Cr3Si-type V3As (211) surface; DFT-r2SCAN; WF 3.91 eV
Al1 Ni1 Sn1 [No. 216]; PET-OMat-S (machine-learned potential); formation energy per atom -0.35 eV/atom
rhombohedral LaAlO3(10-14) covered by cubic Ta(110); r²SCAN+rVV10 with HSE06 band edges (remark: this method failed a lab check: a barrier's change between two metals on one substrate); Schottky barrier Φn 0.923 eV; Schottky barrier Φp 4.32 eV
Cl6 I5 Ta1 [No. 2]; r²SCAN+rVV10; Vzz at the Ta nucleus 9.48 ×10²¹ V/m²; asymmetry parameter of the electric field gradient at Ta 0.62; abs(CQ) for Ta 726 MHz; highest pure quadrupole resonance frequency of tantalum 149 MHz
Pt1 Sr1 Zn1 [No. 194], Mg_Zn, sublattice concentration 1/8; DFT-HSE06 (remark: doubtful: it includes the strain energy of another functional's geometry); energy of substitution 0.17 eV
Au2 Hf1 [No. 139], under an applied pressure of 3 GPa; DFT-r2SCAN; lattice parameter a 3.527 angstrom; unit-cell edge length c 8.664 angstrom; crystallographic density Dx 17.64 g cm⁻³; average nearest-neighbour interatomic distance 2.880 angstrom; shortest center-to-vertex distance in the Hf coordination polyhedron 2.884 angstrom; distance from hafnium to the furthest atom in its first coordination sphere 2.884 angstrom; vs observed: Au2 Hf1 (MoSi2 type, I4/mmm) at ambient pressure: a = 3.527, c = 8.663 Å
cubic perovskite BaNbO3, Vac_Ba (q = 0), at the Ba-rich extreme; DFT-r2SCAN; formation energy before geometry optimization 3.43 eV; ΔM_tot 0.0 Bohr magnetons
Ba3Sr6Zn [P-3m1]; DFT-r2SCAN; shortest Sr–Zn distance 3.22 angstrom; shortest Sr–Sr distance 4.35 angstrom; shortest Ba–Sr distance 4.43 angstrom; shortest Ba–Ba distance 4.44 angstrom
YPdGe3 [P2/m]; DFT-r2SCAN; reflectivity (450 nm) 52 %; reflectivity (550 nm) 52 %; reflectivity (633 nm) 54 %; reflectivity (650 nm) 54 %
As2 Ga1 Y1 [No. 26]; DFT-r2SCAN; crystallographic density Dx 4.83 g cm⁻³; signed distance to the hull of all other phases (positive above) 349 meV atom⁻¹; atomisation energy per atom 3.96 eV/atom
Ca5In2Sb6 [Pbam]; r²SCAN+rVV10; crystallographic density Dx 4.91 g cm⁻³; signed distance to the hull of all other phases (positive above) -22 meV atom⁻¹; atomisation energy per atom 3.48 eV/atom; vs observed: density = 4.87 g/cm³ (orthorhombic, X-ray density)
Al4 As2 In1 N3 [No. 160]; MACE-MPA-0 (machine-learned potential); compression modulus 107 GPa
Ta2WTi3 [Amm2], on the lattice of Ta2WMo3; DFT-r2SCAN; electron-phonon interaction constant lambda 1.228; electronic mean free path at T = 300 K 1.696 nm
In2 Nb2 Ru3 [No. 166]; DFT-r2SCAN; imaginary part of the interband dielectric function at 3 eV 30; imaginary part of the interband dielectric function at 5 eV 12
Ge1 Rh1 S3 [No. 11]; r²SCAN+rVV10; sulfur 3p band centre (filled states only, Fermi level at zero) -3.87 eV
Ba2AlNbO6 (barium aluminum niobate) [No. 225], Vac_Nb; r²SCAN with HSE06 band edges; ZPL position for electron capture by a center of charge -4 2.53 eV; relaxation energy for electron capture in charge state -4 0.52 eV; mean phonon energy ħω for electron capture at q = -4 69 meV; lower limit on the Huang–Rhys factor for electron capture by a center of charge -4 7.6; classical electron capture barrier ΔEb (initial charge -4) 1.94 eV; peak photon energy emitted if electron capture by the -4 charge state is radiative 2.01 eV
alpha-BaCu2Se2; HSE06+D3; computed minimum direct energy gap 1.72 eV; computed band gap with SOC 1.66 eV; crystallographic density Dx 6.81 g cm⁻³; signed distance to the hull of all other phases (positive above) -51 meV atom⁻¹; vs observed: band gap = 1.63 eV (diffuse reflectance)
wurtz-stannite Cu2HgSiSe4, calculated at 300 K; DFT-r2SCAN; lattice contribution to the thermal conductivity parallel to a 1.3 W m-1 K-1; κL,b 1.1 W m-1 K-1; lattice thermal conductivity κl in the c direction 0.97 W m-1 K-1
Co2 Mo1 Rh3 [No. 187]; PBEsol+DMFT; max. long-lived d moment (PM state) 1.132 Bohr magnetons; largest equal-time local magnetic moment of any d shell 1.780 Bohr magnetons; effective mass enhancement 2.412
NbPdTe4 [P4/mcc]; r²SCAN+rVV10; net spin moment 0.00 μB per atom
F4 Pd1 Tl2 [No. 12]; DFT-r2SCAN; hole effective mass along a direction 10° from [101] 1.1 m₀; mh* along b 1.5 m₀; hole effective mass along a direction 30° from [10−1] 2.6 m₀
Br2 Gd1 I4 Rb3 [No. 5]; r²SCAN+rVV10; effective density of states for holes at T = 300 K 3.2e+20 cm⁻³; VB1–VB2 splitting in the spin channel of the VBM 0.05 eV; energy distance to the opposite-spin VBM 0.03 eV
I8 Mn3 Sr1 [No. 166]; r²SCAN+U+rVV10; abs(m_spin) on Mn (SOC) 4.65 Bohr magnetons
Cd1 Hg4 Mg2 S7 [No. 160], +0.5% (0001) biaxial strain; DFT-r2SCAN (remark: without LO-TO splitting); highest Γ-point phonon frequency 378 cm-1